First-principles data

GaTl2KF6 [No. 225] was studied in HSE06, where its calculated electronic band gap equals 5.89 eV. AlInP2 [No. 156] (+1.6% biaxial strain in the (0001) plane, other dimensions held) was studied in GFN1-xTB (tight binding), where its E(ε) − E(0) equals 5.753 meV atom⁻¹ and its mean in-plane stress (negative in compression) equals 2.376 GPa. Within PBEsol, α-GeTe [R3m] is found to have a ΘD (elastic) of 254.2 K. When GeTe (R3m) is measured, the Debye temperature is 205 K (trigonal, distorted NaCl, calorimetric, three-dimensional Debye fit, 50 K to room temperature). Within r2SCAN, K2TiH6 [Fm-3m] is found to have a magnetization M of 0.00 μB per atom. AuCa [No. 62] was studied in PBE, where its atomic volume equals 25.7 A^3/atom. GaIn2N3 [No. 164] (+3% biaxial strain in the (0001) plane, other dimensions held) was studied in PBEsol, where its lowest Γ-point phonon frequency excluding acoustic modes (imaginary reported as negative) equals -54.39 cm^-1. O3-NaCoO2 [R-3m] (at 2.5 GPa) was studied in PBEsol, where its lowest Γ-point phonon frequency excluding acoustic modes (imaginary reported as negative) equals 207.5 cm^-1, its Tr(κL)/3 at 300 K equals 38.75 W/m·K, its κL perpendicular to c at 300 K equals 50.75 W/m·K, its c-axis lattice thermal conductivity at 300 K equals 14.76 W/m·K and its directionally averaged lattice thermal conductivity at 300 K without isotope scattering equals 38.78 W/m·K. Experimentally, NaCoO2 (R-3m) at ambient pressure has a thermal conductivity of 37 W/(m K) (in the basal plane, 300 K). AlBAs2 [No. 160] was studied in PBEsol on HSE06 bands + SOC, where its isotropic average of the electron mobility at T = 300 K equals 387.1 cm2/V·s, its μe,ab (300 K) equals 354.5 cm2/V·s, its electron mobility along the c axis at 300 K equals 452.5 cm2/V·s, its electron mobility (strain-plane average, 300 K) equals 354.5 cm2/V·s, its out-of-plane electron mobility at 300 K under in-plane strain equals 452.5 cm2/V·s and its 300 K hole mobility μp, avg. over crystal directions equals 636.7 cm2/V·s. Within HSE06, GaSbO4 [No. 113] is found to have a calculated electronic band gap of 3.09 eV. TlBiTi2O6 [P4/mmm] was studied in r2SCAN+rVV10, where its mass density equals 6.66 g/cm^3, its formation energy with respect to competing phases equals 103 meV atom⁻¹ and its E_coh per atom equals 5.59 eV per atom. Within PBEsol, zinc-blende ZnSe [No. 216] is found to have an electron effective mass m* of 0.09 m_0. Experimentally, ZnSe (F-43m) has an electron mass of 0.13 m_e. Within PET-OMAD-S (machine-learned potential), Li3Au [Fm-3m] (+1.5% uniaxial strain along [001]) is found to have an E(ε) − E(0) of 0.087 meV atom⁻¹ and a uniaxial tensile stress (negative in compression) of 0.106 GPa.